{"compound": "OsO2", "space_group": "P42/mnm", "method": "r²SCAN", "O-site V_zz [×10²¹ V/m²]": -2.26, "asymmetry parameter η of the O EFG tensor": 0.41, "magnitude of C_Q(O) [MHz]": 1.40, "highest O NQR frequency [MHz]": 0.407}
{"compound": "PtCoBa2O6", "space_group": "P-3m1", "method": "r2SCAN+U", "11 component of the elastic stiffness tensor in Voigt notation [GPa]": 153, "12 component of the elastic stiffness tensor in Voigt notation [GPa]": 56.7, "13 component of the elastic stiffness tensor in Voigt notation [GPa]": 37.0, "33 component of the elastic stiffness tensor in Voigt notation [GPa]": 197, "44 component of the elastic stiffness tensor in Voigt notation [GPa]": -1.3, "14 component of the elastic stiffness tensor in Voigt notation [GPa]": 1.4}
{"compound": "Ba6Y2Ga4O15", "space_group": "P2/c", "method": "r2SCAN+U ΔSCF, scaled to measurement", "estimated energy of the first Ce³⁺ 4f–5d absorption band [eV]": 2.97}
{"compound": "a-As33Sb26Se41", "method": "r2SCAN+rVV10", "remark": "a learned potential made the glass; this method failed its lab check; its conductivities tend to be low", "κ_AF at 600 K [W/(m K)]": 0.157}
{"compound": "AgMnCdAlO4", "space_group": "I-4", "method": "GGA-PBEsol", "magnetic moment per atom [μB/atom]": 0.61}
{"compound": "YMgIrPd", "space_group": "F-43m", "method": "r²SCAN", "N(E_F) with SOC [per eV per atom]": 0.24}
{"compound": "ZrNp3K4S8", "space_group": "R-3m", "method": "r2SCAN+rVV10", "N(E_F) with SOC [per eV per atom]": 0.36}
{"compound": "CoAl2Nb", "space_group": "I4/mmm", "system": "spins alternating (110) planes", "method": "r²SCAN", "remark": "doubtful: it includes the strain energy of another functional's geometry", "ΔE vs. the FM-initialized calculation [meV per Co atom]": -86.60}
{"compound": "K2Ag2TeSe4", "space_group": "C2/m", "method": "r2SCAN+rVV10", "Fermi-level density of states [per eV per atom]": 0.099}
{"compound": "VPO5", "space_group": "P4/nmm", "system": "started as P4/nmm", "method": "HSE", "remark": "doubtful: it relaxed to a cell whose proportions differ from the given one's by over 8%", "volume per atom [Å³/atom]": 12.6, "experiment": "VPO5 (Pnma): volume = 11.87 Å³/atom (diffraction)"}
{"compound": "AlCu2BSe4", "space_group": "I-4", "system": "-3% uniaxial strain along [001]", "method": "HSE", "wavenumber of the lowest-lying optical phonon at the Brillouin zone centre (negative if imaginary) [cm-1]": 62.44}
{"compound": "SrNi2P2", "space_group": "I4/mmm", "method": "r²SCAN", "imaginary part of the dielectric constant due to interband transitions at 3 eV": 5.4, "imaginary part of the dielectric constant due to interband transitions at 5 eV": 6.8}
{"compound": "NiCu3O6", "space_group": "Cmmm", "method": "r²SCAN", "volume per atom [Å³/atom]": 9.7}
{"compound": "Sn2Au9La", "space_group": "R-3m", "method": "r²SCAN", "ħω_p (intraband, unscreened) [eV]": 3.70, "unscreened plasma energy (minimum over polarisation directions) [eV]": 3.51, "position of the lowest plasmon resonance [eV]": 11.30, "localized surface plasmon resonance quality factor −ε_1/ε_2 at 633 nm": 0.25, "solar absorptance at zero transmittance [%]": 35, "visible light transmittance of a 10 nm film [%]": 24}
{"compound": "AgScS2", "space_group": "C2", "method": "TASK", "electron effective mass m* [mₑ]": 0.72}
{"compound": "IrY3Ge3", "space_group": "C2/m", "system": "iridium-193 Mössbauer spectra", "method": "r²SCAN", "isomer shift (IS) at the Ir site relative to Ir metal [mm/s]": 0.39}
{"compound": "VLaSrO4", "space_group": "Cc", "method": "r2SCAN+U", "⟨q_Bader⟩(Sr) [e]": 1.58, "⟨q_Bader⟩(La) [e]": 2.09, "⟨q_Bader⟩(V) [e]": 1.91, "⟨q_Bader⟩(O) [e]": -1.39}
{"compound": "CaGeAs", "space_group": "P4/nmm", "method": "r²SCAN", "Ca-site V_zz [×10²¹ V/m²]": 3.39, "asymmetry parameter η of the Ca EFG tensor": 0.00, "magnitude of C_Q(Ca) [MHz]": 3.35, "highest Ca NQR frequency [MHz]": 0.718, "Ge-site V_zz [×10²¹ V/m²]": -14.5, "asymmetry parameter η of the Ge EFG tensor": 0.00}
{"compound": "VMo2Si6", "space_group": "C222", "method": "r²SCAN", "remark": "metallic, and in good metals electrons carry most of the heat", "electronic thermal conductivity LσT at 300 K (Wiedemann–Franz) [W/(m K)]": 20, "B/G ratio": 1.21, "longitudinal sound velocity [km/s]": 8.60, "transverse speed of sound [km/s]": 5.40, "Debye velocity [km/s]": 5.94, "T_D [K]": 751, "minimum phonon thermal conductivity [W/(m K)]": 1.9}
{"compound": "NbCu5O4", "space_group": "P1", "method": "r²SCAN", "volume per atom [Å³/atom]": 12.8}
{"compound": "Ga3Ni4Mg", "space_group": "R-3m", "method": "r2SCAN+rVV10", "DOS near E_F (about ±0.2 eV) [states/eV per atom]": 0.423}
{"compound": "NbTaZrN", "space_group": "P21/m", "system": "2 + 2 superlattice", "method": "r²SCAN", "DOS near E_F (about ±0.4 eV) [states/eV per atom]": 0.673}
{"compound": "grossite (Al4CaO7)", "method": "r²SCAN", "∂E_g/∂p [meV/GPa]": 43.1, "calculated ∂E_g/∂(ln V) [eV]": -5.34, "calculated slope of the minimum direct gap vs. ln(V/V_0) [eV]": -5.00, "inverse volume compressibility [GPa]": 124, "experiment": "bulk modulus = 123 GPa (single crystal, high-pressure synchrotron single-crystal X-ray diffraction)"}
{"compound": "Zn2Cu10Y", "space_group": "Fmmm", "method": "r²SCAN", "optical dielectric constant (real part, 633 nm)": -14, "ε_2 at 633 nm": 11}